First-principles data

compound, symmetry, case, functional, remark, result, observed
CsScCdF6, P312, -, HSE, -, computed VBM–CBM gap 7.30 eV, -
Zr3TiC2Sn2, P3m1, -, optB88-vdW, -, formation energy from the elements -0.83 eV atom⁻¹, -
ZrSiS(001)/BaSrTi2O6(110) [perovskite (100)], -, -, r2SCAN+rVV10, this method failed a lab check: work of separation, work of separation 0.44 J/m2, -
CuAl2SbSe2, "I-4m2, tetragonal", -, HSE, doubtful: it includes the strain energy of another functional's geometry, formation energy from the elements -0.57 eV atom⁻¹, -
Zn3B7O13Cl, F-43c, -, r²SCAN, -, conduction-band density-of-states effective mass 0.59 mₑ; conduction band effective density of states Nc at 300 K 1.1e+19 cm⁻³; energy separation between the two lowest conduction bands 0.53 eV; hole effective mass mh* 5.6 mₑ; DOS effective mass m*_DOS (holes) 10 mₑ; NV (300 K) 8.3e+20 cm⁻³, -
AcCo2PaO6, R-3, -, r2SCAN+U, -, E above hull 134 meV per atom; calculated density 7.21 g/cm^3; formation energy per atom including spin-orbit coupling -2.793 eV atom⁻¹, -
Cs2CrO4, "Pnma, orthorhombic", -, r2SCAN+U, -, volume 21.3 Å^3/atom, volume = 20.71 Å³/atom (diffraction)
ZrPdPt2, "P4/mmm, tetragonal", -, r²SCAN, -, ħω_p 2.54 eV; Fermi-surface rms average of vF 5.62 ×10⁵ m/s; bulk resistivity × electron mean free path 53.8 ×10⁻¹⁶ Ω m²; minimum plasma energy ħω_p 2.50 eV; max. plasma freq. 2.62 eV; product of resistivity and electron mean free path along the most favourable axis 47.6 ×10⁻¹⁶ Ω m², -
Mg6PtAu12, R-3, -, r²SCAN, -, average Bader charge of Mg 1.63 e; average Bader charge of Pt -1.26 e; average Bader charge of Au -0.71 e, -
TlPmGeS4, P21/m, -, r2SCAN+rVV10 shifted to the HSE06 gap, -, static index of refraction (electronic only) 2.46; ion-clamped dielectric constant 6.07; n(589 nm) 2.60; Δn(λ → ∞) 0.093; Δn at 589 nm 0.100; constringence 14, -
PrPdSn, Pnma, (210) surface, r²SCAN, -, surface energy 1.05 J/m2, -
tetragonal SrHfO3, I4/mcm, "Ir substituting for Sr, 1 in 6", DFT-LDA, doubtful: it includes the strain energy of another functional's geometry, substitutional energy 11.34 eV, -
FeCoPt6, "Fm-3m, cubic", -, HSE, -, DOS near EF (about ±0.4 eV) 0.414 states/eV per atom; spin polarization around the Fermi energy 12.06 %; Hill-averaged shear modulus GH 93.50 GPa; Young's modulus (Voigt–Reuss–Hill average) 247.7 GPa; elastic stiffness c11 310.4 GPa; elastic stiffness c12 197.6 GPa, -
In5AlN4P2, "R3, rhombohedral", -, GGA-PBEsol, -, DOS near EF (about ±0.4 eV) 0.107 states/eV per atom, -
Mn2AlCr3Se8, "R-3m, rhombohedral", -, r²SCAN, -, formation energy from the elements -0.92 eV atom⁻¹, -
LiCuCO3, "P21/c, monoclinic", "N_O center, site 4e at 0.14 -0.0 0.32", r2SCAN with HSE06 band edges, further charges may be stable, no. of unpaired e⁻ (charge 0) 1; no. of unpaired e⁻ (charge -1) 0.00, -
Cd2SiTe4, "Pc, monoclinic", -, r2SCAN+rVV10, -, net magnetic moment μ 0.00 μB/atom, -
Ca3IrO6, "R-3, rhombohedral", Ca 2p3/2 core level, HSE, -, core-level-to-VBM binding energy difference 342.42 eV, -
Magnéli phase V3O5, "P2/c, monoclinic", -, r2SCAN+U shifted to the HSE06 gap, -, static index of refraction (electronic only) 2.66; ion-clamped dielectric constant 7.10; n(589 nm) 3.48; Δn(λ → ∞) 0.282; Δn at 589 nm 0.623; lowest photon energy with direct absorption coefficient α_dir ≥ 1 μm⁻¹ 1.87 eV, "electronic permittivity = 3.3 (semiconducting low-temperature phase, single crystal, 296 K, reflectance spectra)"
Ag3Pd3Te8, "R-3m, rhombohedral", -, r2SCAN+rVV10, -, density of states at the Fermi level with spin-orbit coupling 0.67 per eV per atom, -
Co3InSnS2, R-3m, -, r²SCAN, -, bulk modulus 113 GPa, -
ZnSb2O4, "P42/mbc, tetragonal", hole-type charge carriers, r2SCAN + spin-orbit coupling, -, thermopower at 300 K for a doping level of 1e+18 cm⁻³ 698 uV/K; thermopower at 300 K for a doping level of 1e+19 cm⁻³ 500 uV/K; thermopower at 300 K for a doping level of 1e+20 cm⁻³ 304 uV/K; thermopower at 300 K for a doping level of 1e+21 cm⁻³ 134 uV/K, -
V8N(100)/NiAs(10-10), -, -, r2SCAN+rVV10, -, work of separation 3.85 J/m2; minimum distance across the interface d_min 2.40 Å; contact potential across the interface -0.390 eV, -
RbAgCoCl4, "P21/m, monoclinic", -, r2SCAN+U+rVV10, -, Co–Cl nearest-neighbor distance 2.25 Å; Ag–Cl nearest-neighbor distance 2.55 Å; Rb–Cl nearest-neighbor distance 3.19 Å, -
glassy Hf33.33O66.67, -, F_O center, HSE, this method missed its lab check; a learned potential made the glass; only 2 of 6 sites gave a value, SD of vertical charge transition level from E_VBM across defect sites (q: 0 → +1) 0.36 eV, -
Cr3Ru13Si16, "R3, rhombohedral", -, r²SCAN, -, bulk modulus 214 GPa, -
CuTaGe, "I4/mmm, tetragonal", -, PET-OMat-S (machine-learned potential), -, lowest zone-centre optic mode frequency (negative when imaginary) 76.04 cm-1, -
Rh(111)/C49-type TiSi2(111) interface, -, -, r2SCAN+rVV10, this method failed its lab check, work of separation 4.42 J/m2; adhesion work (no more than twice the surface energy of the metal) 4.42 J/m2, -
C8H8Cd2N16, P21/c, -, r2SCAN+rVV10, -, H 1s orbital occupancy per atom 0.6; barycentre of the filled part of the H 1s band referenced to the valence band edge Ev -7.23 eV, -
SrTiTeO6, "P-31c, trigonal", -, r²SCAN, without LO-TO splitting, highest phonon wavenumber at q = 0 (without LO–TO splitting) 712 cm-1, -
ordered SrSe0.5S0.5, "R-3m, rhombohedral", at 600 K, r2SCAN+rVV10, -, intragranular κ_lat along the a axis (grain size 100 nm) 3.0 W/m-K; intragrain lattice thermal conductivity along b for a grain size of 100 nm 3.0 W/m-K; lattice thermal conductivity along the c axis within a single 100 nm grain 2.9 W/m-K, -
"V2GaC(0001)/cubic ZnS(110), coincidence cell 3", -, -, r2SCAN+rVV10, this method failed a lab check: work of separation, work of separation 2.60 J/m2, -